Computed values

formula; space group; system; method; remark; result; measured
PdS2 on MoTe2; -; -; r2SCAN+rVV10 with HSE06 band edges; -; electron barrier from the lower sheet into the upper -0.235 eV; -
Mn6B2Si; Immm; -2.4% biaxial strain in the (100) plane; LAK; -; computed band gap 0.0 eV; -
Mg6ZnSb; Amm2; -; r²SCAN; -; "plasma frequency 4.51 eV; rms Fermi velocity 7.36 ×10⁵ m/s; resistivity times mean free path 18.8 ×10⁻¹⁶ Ω m²; lowest plasma frequency 3.77 eV; highest plasma frequency 5.11 eV; resistivity times mean free path along best axis 15.1 ×10⁻¹⁶ Ω m²"; -
CoNi5; Amm2; -; HSE06; -; "density of states within about 0.2 eV of the Fermi level 0.353 states/eV per atom; spin polarisation near the Fermi level -42.48 %; largest spin moment on one atom 2.171 μB"; -
Ca2VH6; Fm-3m; -; r²SCAN; -; Curie Weiss temperature -128 K; -
BaZrSe3; Pnma; -; r2SCAN+rVV10; -; "quadrupole coupling size (Zr) 5.04 MHz; highest NQR line (Zr) 1.50 MHz"; -
Fe–Co–B amorphous alloy (77 at.% Fe, 10 at.% Co and 13 at.% B); -; -; r²SCAN; "a learned potential made the glass; this method failed its lab check"; vibrational thermal conductivity at 300 K 0.98 W/(m K); -
Sc2Mg3Zn3; Pm; -; r²SCAN; -; "interband ε2 (3 eV) 12; interband ε2 (5 eV) 6.6"; -
NbNiPt; Pmmm; 1 + 1 superlattice; SevenNet-0 (machine-learned potential); -; volume 15 Å³ per atom; -
BaSrCaFeS6; F-43m; -; r²SCAN; -; lowest optical phonon at the zone centre (negative if imaginary) -83.78 cm⁻¹; -
Ca2SnO4 (dicalcium stannate); Imma; vacant Ca site, crystallographic site 4e, x/a = 0, y/b = 0.25, z/c = 0.61; r2SCAN with HSE06 band edges; -; "unpaired electrons (charge +4) 0.00; unpaired electrons (charge +2) 0.00; unpaired electrons (charge +1) 1; unpaired electrons (charge 0) 0.00; unpaired electrons (charge -1) 1; unpaired electrons (charge -2) 0.00"; -
lanthanum oxide (0001) [P-3m1]/RbTbS2(0001) [R-3m]; -; -; r2SCAN+rVV10 with HSE06 band edges; 4f levels left out; "valence offset (film less substrate) -3.10 eV; conduction offset (film less substrate) -0.948 eV"; -
spinel Y2MgS4; -; vacant Y site, at the allowed chemical potentials that minimize its formation energy; r2SCAN with HSE06 band edges; further charges may be stable; formation energy with Fermi level at valence band top (charge -3) 7.84 eV; -
NaZnAsO4 (sodium zinc arsenate); I-4; -; r2SCAN+D4; -; energy of formation -1.7 eV per atom; -
Cu3Sn; P63/mmc; -; PET-OMat-S (machine-learned potential); -; volume 14 Å³ per atom; Cu3Sn (Cmcm): volume = 14.29 Å³/atom (293 K, diffraction)
NbGe2 (niobium digermanide); P6_222; (11-21) facet; r²SCAN; -; work function 4.3 eV; -
CrB4 (chromium tetraboride); Immm; under biaxial strain of +1.6% in the (001) plane, other dimensions fixed; PBEsol; -; lowest optical phonon at the zone centre (negative if imaginary) 363.7 cm⁻¹; -
Mg3HgO4; Pmm2; -; r2SCAN+D3(BJ); -; density of states within about 0.2 eV of the Fermi level 0.016 states/eV per atom; -
C12H2AgBr2N4; P-1; -; r2SCAN + spin-orbit coupling; The undoped crystal's own electrons and holes change the coefficient by 10 μV/K or more up to 10¹⁸ per cm³ at 300 K, up to 10²⁰ at 600 K and up to 10²⁰ at 900 K, and the second set's often at heavier doping and lower temperature too. Those values hang on the gap, and on giving electrons and holes the same relaxation time. r2SCAN usually makes a gap too narrow. HSE06 gives these bands a gap of 0.55 eV; "undoped conductivity over relaxation time (300 K) 0.0092 ×10¹⁸ per Ω m s; undoped conductivity over relaxation time (600 K) 0.41 ×10¹⁸ per Ω m s; undoped conductivity over relaxation time (900 K) 1.4 ×10¹⁸ per Ω m s"; -
SrMg4Ge3; P4/mmm; -; r²SCAN; -; "elastic constant C33 109.6 GPa; elastic constant C44 43.87 GPa; Poisson's ratio (Hill average) 0.183; longitudinal speed of sound in a polycrystal 5.464 km/s; transverse speed of sound in a polycrystal 3.403 km/s; elastic Debye temperature 394.9 K"; -
MoAs2Te2; P3m1; (10-13) facet; r2SCAN+rVV10; perhaps lowered by a distortion; surface energy 0.8 J/m²; -
InUBr5; C2/c; -; r2SCAN+U; -; electron mass (along a) 43 m_e; -
Sc2AsTe; P6_3/mmc; ε_biax = -3% in the (0001) plane; PET-OMat-S (machine-learned potential); -; lowest optical phonon at the zone centre (negative if imaginary) 79.20 cm⁻¹; -
NaRuF6; R-3; +0.5% biaxial strain in the (0001) plane; PBEsol; doubtful: it relaxed to a cell whose proportions differ from the given one's by over 8%; net moment 0.4 μB per atom; -
Co3Ni2Rh; Fddd; -; r²SCAN; -; "field gradient Vzz (Ni) -0.93 ×10²¹ V/m²; field gradient's asymmetry (Ni) 0.76; quadrupole coupling size (Ni) 3.63 MHz; highest NQR line (Ni) 1.98 MHz; field gradient Vzz (Rh) -1.05 ×10²¹ V/m²; field gradient's asymmetry (Rh) 0.29"; -
CH6N6O5; P-1; -; r2SCAN+rVV10; -; "bulk over shear modulus 2.35; longitudinal sound speed 4.73 km/s; transverse sound speed 2.46 km/s; mean sound speed 2.76 km/s; Debye temperature 403 K; minimum lattice thermal conductivity 1.3 W/(m K)"; -
LiBa4Bi3O12; Im-3m; -; r²SCAN; -; "field gradient's asymmetry (Bi) 0.00; quadrupole coupling size (Bi) 514 MHz; highest NQR line (Bi) 85.7 MHz"; -
a-AlSiBaSrOx (Al:Si:Ba:Sr = 71:16:8:5); -; -; r2SCAN+rVV10; "a learned potential made the glass; this method failed its lab check; its conductivities tend to be low"; "Allen-Feldman thermal conductivity (100 K) 0.440 W/(m K); Allen-Feldman thermal conductivity (150 K) 0.658 W/(m K); Allen-Feldman thermal conductivity (200 K) 0.817 W/(m K); Allen-Feldman thermal conductivity (250 K) 0.934 W/(m K); Allen-Feldman thermal conductivity (400 K) 1.13 W/(m K); Allen-Feldman thermal conductivity (500 K) 1.19 W/(m K)"; -
Na2UBr6; P-3m1; -; HSE06; -; sizes of the largest moments within atomic spheres (U) 1.93 μB; -
LaSc2Zr; R3m; -; r²SCAN; -; "resistivity times mean free path along worst axis 33.1 ×10⁻¹⁶ Ω m²; spin polarisation of current 6 %"; -
LaNiPdSbAs; P4/nmm; -; r²SCAN; -; "electrons per atom (filled shells, As 4s) 1.6; band centre from the Fermi level (filled shells, As 4s) -11.54 eV; electrons per atom (filled shells, As 4p) 3.6; band centre from the Fermi level (filled shells, As 4p) -3.95 eV"; -
La3Mo2N6; I4/mmm; (101) facet; r²SCAN; -; work function 3.0 eV; -